[r2SCAN] Rh8MoTa in Cmmm, under biaxial strain of -2% in the (001) plane: a-axis lattice constant = 3.778 Å, cell parameter along the b axis = 18.83 Å, cell length c = 3.940 Å, density ρ = 13.04 g/cm³, mean NN distance = 2.651 Å, minimum distance from Rh to its nearest neighbors = 2.601 Å
[PBEsol] SnHgEuS4 in Ama2: a-axis lattice constant = 10.17 Å, cell parameter along the b axis = 10.14 Å, cell length c = 6.560 Å
[optB88-vdW] monoclinic MoO2 in P21/c: a-axis lattice constant = 5.572 Å, cell parameter along the b axis = 4.893 Å, cell length c = 5.660 Å, ∠(a, c) = 119.98 degrees; vs experiment: a = 5.611, b = 4.856, c = 5.628 Å (monoclinic, on the paper's own axes)
[r2SCAN] Sc5Ni in C2/m: a-axis lattice constant = 11.11 Å, cell parameter along the b axis = 3.316 Å, cell length c = 7.663 Å, density ρ = 3.595 g/cm³, mean NN distance = 2.794 Å, lattice parameter β (conventional cell) = 112.0 degrees
[r2SCAN] CuYP in P-6m2: a-axis lattice constant = 3.917 Å, cell length c = 3.961 Å, density ρ = 5.787 g/cm³, mean NN distance = 2.510 Å, shortest interatomic distance d_min = 2.262 Å
[r2SCAN+D3(BJ)] C3H3N3S3 in P-1: a-axis lattice constant = 6.903 Å, cell parameter along the b axis = 8.803 Å, cell length c = 11.32 Å, density ρ = 1.833 g/cm³, mean NN distance = 1.265 Å, minimum distance from H to its nearest neighbors = 1.022 Å; vs experiment: a = 6.969, b = 8.807, c = 11.356 Å (single crystal, 173 K, single-crystal X-ray diffraction, on the paper's own axes)
[r2SCAN] Ru2CaBa3O9 in P-3m1, substitutional copper impurity at the ruthenium site, with 16.7% copper: a-axis lattice constant = 5.808 Å, cell length c = 7.177 Å, doped-site bond distance d_avg, averaged over the 6 nearest neighbours = 2.055 Å, volumetric strain based on volume per atom = 1.519 %
[PBEsol] MnFeSn in Pnma, -2.4% biaxial strain in the (001) plane: a-axis lattice constant = 5.155 Å, cell parameter along the b axis = 4.061 Å, cell length c = 8.055 Å, density ρ = 9.040 g/cm³, mean NN distance = 2.572 Å, minimum distance from Mn to its nearest neighbors = 2.637 Å
[PBE+D3] Ti3O7H2 in C2/m: a-axis lattice constant = 15.860 Å, cell parameter along the b axis = 3.737 Å, cell length c = 9.470 Å, ∠(a, c) = 98.60 degrees
[rVV10] InNF in C2/m: a-axis lattice constant = 5.226 Å, cell parameter along the b axis = 5.097 Å, density ρ = 3.930 g/cm³, mean NN distance = 1.929 Å, lattice parameter β (conventional cell) = 104.9 degrees
[r2SCAN] Nb4Ta3Zr in P4/mmm, substitutional sodium impurity at the zirconium site, 1/4 substitution: a-axis lattice constant = 4.703 Å, cell length c = 6.693 Å, doped-site bond distance d_avg, averaged over the 8 nearest neighbours = 2.879 Å, volumetric strain based on volume per atom = -0.265 %
[r2SCAN] Co2ZrP2 in P-3m1, at 3 GPa: a-axis lattice constant = 3.625 Å, cell length c = 6.019 Å, density ρ = 6.572 g/cm³, mean NN distance = 2.262 Å, minimum distance from Co to its nearest neighbors = 2.162 Å, first-shell Co bond distance (max.) = 2.181 Å
[r2SCAN] Co2B3 in P63/mmc: a-axis lattice constant = 2.856 Å, cell length c = 11.23 Å, density ρ = 6.289 g/cm³, mean NN distance = 1.945 Å
[HSE06] Zr2LaNaO6 in R3: a-axis lattice constant = 5.736 Å, cell length c = 14.25 Å, density ρ = 5.403 g/cm³, mean NN distance = 2.132 Å, minimum distance from Zr to its nearest neighbors = 2.047 Å, first-shell Zr bond distance (max.) = 2.149 Å
[r2SCAN] YAu2Si2 in I4/mmm, Sb substituting for Si, 1 in 10: a-axis lattice constant = 4.291 Å, cell length c = 10.32 Å, doped-site bond distance d_avg, averaged over the 5 nearest neighbours = 2.793 Å, volumetric strain based on volume per atom = 3.261 %
[r2SCAN+D4] spinel Ga2ZnO4 in Fd-3m: a-axis lattice constant = 8.304 Å; vs experiment: a = 8.331 Å (spinel, single crystal)